Q: What does DFT-r2SCAN give for ZrTaN3 [P63mc]?
A: The density is 8.24 g/cm^3, the cohesive energy E_c is 6.99 eV atom⁻¹ and the total density of states (TDOS) at E_F is 0.117 per eV per atom.

Q: What does WC give for Li [Fm-3m]?
A: The V/N is 20.2 Å^3/atom.
In experiments on it, the volume is 21.35 Å³/atom (diffraction).

Q: What does DFT-r2SCAN give for InAlSi2O6 [Fmm2]?
A: The density is 2.81 g/cm^3, the formation energy with respect to competing phases is 46 meV per atom and the cohesive energy E_c is 5.99 eV atom⁻¹.

Q: What does DFT-r2SCAN give for LiF [Fm-3m] (remark: doubtful)?
A: The hole eff. mass (directional harmonic avg.) is 2.324 m0.

Task: estimate the linear response in PBEsol result for Sc2Ti2NbC2N3 [R-3m].
Answer: electron-phonon coupling constant λ 0.47

Task: estimate the DFT-r2SCAN result for Sc3AuBe3Si2 [P-62m].
Answer: calculated VBM–CBM gap 0.00 eV

Task: estimate the HSE06@PBE result for CaGaGeH [P3m1].
Answer: calculated minimum direct band gap 1.574 eV

Task: estimate the DFT-HSE06 result for BaSrHg2O4 [C2/m].
Answer: calculated minimum direct band gap 4.03 eV

Task: estimate the HSEsol result for AgHg2InTe4 [I-42m].
Answer: V/N 33.4 Å^3/atom

Q: What does DFT-r2SCAN give for Gd2NiSb2 [P63mc]?
A: The V/N is 24.8 Å^3/atom.

Task: estimate the DFT-r2SCAN result for CaYHfB6 [P6mm].
Answer: shear modulus 163.4 GPa and Young's modulus E 373 GPa

Task: estimate the PET-OMat-S (machine-learned potential) result for CuNiAl3 [P3m1].
Answer: lowest ω_opt(Γ) (< 0 if imaginary) 159.7 1/cm